First-principles data

DFT (LDA) gives Sr3Fe3Si2NbO14 (space group P321) (spins 120° order) an energy relative to the FM-initialized state of -88.80 meV per Fe atom.
DFT-r2SCAN gives Y6AgIn3 (space group P2_1/m) a ΔHf of -0.42 eV atom⁻¹.
DFT-r2SCAN predicts that Cs3LuV2O8 (space group P21/m) has an electric field gradient Vzz at Lu of 4.89 ×10²¹ V/m², an EFG asymmetry parameter η at the Lu site of 0.02, a magnitude of CQ(Lu) of 413 MHz and a highest NQR transition frequency for Lu of 88.5 MHz.
r²SCAN with HSE06 band edges gives a C_O center in calcium acid pyrophosphate (space group C2/c) (site 4e at 0 0.53 0.25, in the growth that favours it most) (remark: further charges may be stable) a formation energy with the Fermi level at midgap of 5.28 eV.
r²SCAN+rVV10 predicts that hafnium nitride (100) on cubic cadmium selenide (110) (remark: this method failed a lab check: work of separation) has a work per unit area to separate the interface into two free surfaces of 1.23 J/m^2.
r²SCAN + spin-orbit coupling gives hole-type charge carriers in Cu3GaAl2Se6 (space group C2) (remark: The undoped crystal's own electrons and holes change the coefficient by 10 μV/K or more up to 10¹⁸ per cm³ at 900 K, and the second set's often at heavier doping and lower temperature too. Those values hang on the gap, and on giving electrons and holes the same relaxation time. r2SCAN usually makes a gap too narrow. HSE06 gives these bands a gap of 1.87 eV) a maximum PF/τ at 300 K of 9.6 ×10¹⁰ W/(m K² s), a maximum PF/τ at 600 K of 28 ×10¹⁰ W/(m K² s) and a maximum PF/τ at 900 K of 40 ×10¹⁰ W/(m K² s).
PBE0 gives the Sn_In–F_i complex in IGZO (space group P2/m) (an ordered alloy) (remark: Sn_In–F_i(+2) can rearrange into a lower defect; Sn_In–F_i(+1) is lower with its parts further apart; the host may rearrange around Sn_In–F_i(+1); Sn_In–F_i can rearrange into a lower defect) a (+2/+1) charge transition level above the VBM of 0.43 eV.
DFT-r2SCAN gives BaMgIr (space group P4/nmm) a Drude plasma energy ħΩ_p of 4.08 eV, a vF,rms of 5.48 ×10⁵ m/s, a ρ0 × λ of 17.6 ×10⁻¹⁶ Ω m², a lowest plasma frequency ωp of 3.00 eV, a maximum plasma energy ħω_p of 4.52 eV and a ρλ product along the best axis of 15.1 ×10⁻¹⁶ Ω m².
DFT-r2SCAN predicts that Y3Zn2Al9 (space group Immm) has an unscreened Drude ħω_p of 4.03 eV, a lowest of the three principal unscreened plasma energies of 3.69 eV, a lowest plasmon excitation energy of 14.63 eV, a plasmonic figure of merit −ε′/ε″ at 633 nm of 0.03, a fraction of incident sunlight absorbed by an opaque specimen of 36 % and a visible light transmittance of a 10 nm film of 15 %.
DFT-PBEsol gives scandium tantalate (space group Cmmm) an average electronic part of the relative permittivity of 5.354 and a long-wavelength index of refraction (isotropic average) of 2.314.
DFT-r2SCAN gives Hf3Si2 on ZnSe(110) an interface energy per unit area of 0.33 J/m^2.
r²SCAN+rVV10 gives LuMg2N2 (space group P-3m1) a ρ_calc of 5.67 g/cm^3, an E_compound − E_competing phases of 130 meV/atom, a cohesive energy (E_coh) of 4.78 eV atom⁻¹ and a Fermi-level density of states of 0.13 per eV per atom.
SevenNet-l3i5 (machine-learned potential) predicts that c-boron nitride (+0.75% shear strain between [110] and [001]) has a lowest zone-centre optic mode frequency (negative when imaginary) of 792.6 cm^-1.
r²SCAN+rVV10 predicts that La3As2S (space group Immm) has a worst-axis ρ0λ of 29.6 ×10⁻¹⁶ Ω m².
DFT-PBEsol predicts that In3Al2P4Sb (space group R3m) has a conduction-band effective mass of 0.08 m_0.
DFT-r2SCAN gives SrMg2GaGe (space group I4mm) an ε2 at 0.5 eV excluding the intraband (Drude) term of 9.7, an ε2 at 0.75 eV excluding the intraband (Drude) term of 4.7, an ε2 at 1 eV excluding the intraband (Drude) term of 8.0, an ε2 at 1.25 eV excluding the intraband (Drude) term of 17, an ε2 at 1.5 eV excluding the intraband (Drude) term of 25 and an ε2 at 2 eV excluding the intraband (Drude) term of 20.
r²SCAN, against HSE06's band edges predicts that a H_i center in AgZn2AlTe4 (space group I-4) has a depth of the donor charge transition level from the CBM of 0.96 eV, an acceptor level position above Ev of 0.88 eV, a depth ΔE of the deepest defect level from the closer of Ec and Ev of 0.88 eV and a formation energy of H_i⁺ at the VBM of 1.09 eV.
r²SCAN+rVV10 gives Na2CeYSe4 (space group P2/m) an E above hull of 6 meV/atom, a cohesive energy (E_coh) of 4.69 eV atom⁻¹ and a ρ_calc of 4.67 g/cm^3.
DFT-r2SCAN gives CaMnBeAs2 (space group P3m1) a largest local moment of 3.88 μB, a volume magnetization μ0M of 0.00 T and an energy of the lowest non-ferromagnetic order relative to the ferromagnetic state of -214 meV per magnetic atom.
DFT-HSE06 gives P4N4Br8 (space group P4_2/n) a theoretical bandgap energy of 4.40 eV.
SCAN predicts that rock salt gallium phosphide (space group Fm-3m) (remark: doubtful: it includes the strain energy of another functional's geometry) has an E − EZB of 473.3 meV/atom.
r²SCAN shifted to the HSE06 gap gives KCaH3 (space group Pnma) a static refractive index n(0) of 1.66, a high-frequency dielectric constant of 2.75, an optical constant n at 589 nm of 1.70, a long-wavelength Δn of 0.001, a Δn(589 nm) of 0.002 and a νd of 21.
DFT-r2SCAN gives zirconium titanate (space group I4_1/a) a theoretical minimum direct band gap of 3.78 eV. As measured, ZrTiO4 (alloy, Pbcn) has a band gap of 3.65 eV (diffuse reflectance at room temperature).
HSE06 + spin-orbit coupling predicts that electrons as charge carriers in TlHgAsS3 (space group Cmce) has a Seebeck coefficient at 300 K and a carrier concentration of 1e+18 cm⁻³ of -424 uV/K, a Seebeck coefficient at 300 K and a carrier concentration of 1e+19 cm⁻³ of -231 uV/K and a Seebeck coefficient at 300 K and a carrier concentration of 1e+20 cm⁻³ of -78 uV/K.